DFT results

hcp Ru (P6₃/mmc), at p = 9 GPa by PET-OMAD-S (machine-learned potential) -> volume 13.0 Å³ per atom [experimental value: Ru (P63/mmc) at ambient pressure: volume 13.55 Å³/atom (diffraction)]
GeSiC2 (R3m), +2.4% biaxial strain in the (0001) plane by PBE -> volume 12.4 Å³ per atom
SrCd (Pm-3m) by LDA -> volume 29.8 Å³ per atom [experimental value: volume 32.07 Å³/atom (diffraction)]
orthorhombic RbSrCl₃ (Pnma) by r²SCAN+rVV10 -> volume 32.6 Å³ per atom
BaAu2 (P6/mmm), +1% biaxial strain in the (10-10) plane by optB88-vdW -> volume 28.6 Å³ per atom [experimental value: unstrained BaAu2 (P6/mmm): volume 27.44 Å³/atom (diffraction)]
hexagonal NbB₂, at p = 8 GPa by rev-vdW-DF2 -> volume 9.0 Å³ per atom
ZnBe2N2 (R-3m) by PBEsol -> volume 8.2 Å³ per atom
hcp Y, biaxial ε_∥ = +1.5%, (112̄0) plane by PBEsol -> volume 32.0 Å³ per atom [experimental value: unstrained Y (P63/mmc): volume 33.18 Å³/atom (diffraction)]
rhombohedral InScN₂ (R3m) by PBE -> volume 15.3 Å³ per atom
rhombohedral HfAuAl (R3m) by r²SCAN -> volume 18.9 Å³ per atom
orthorhombic BaGe (Cmcm) by PET-MAD-S 1.6 (machine-learned potential) -> volume 33.1 Å³ per atom [experimental value: volume 32.45 Å³/atom (diffraction)]
tetragonal Ta₂RuRhSb₂ (I4̄2d) by PBE -> volume 19.8 Å³ per atom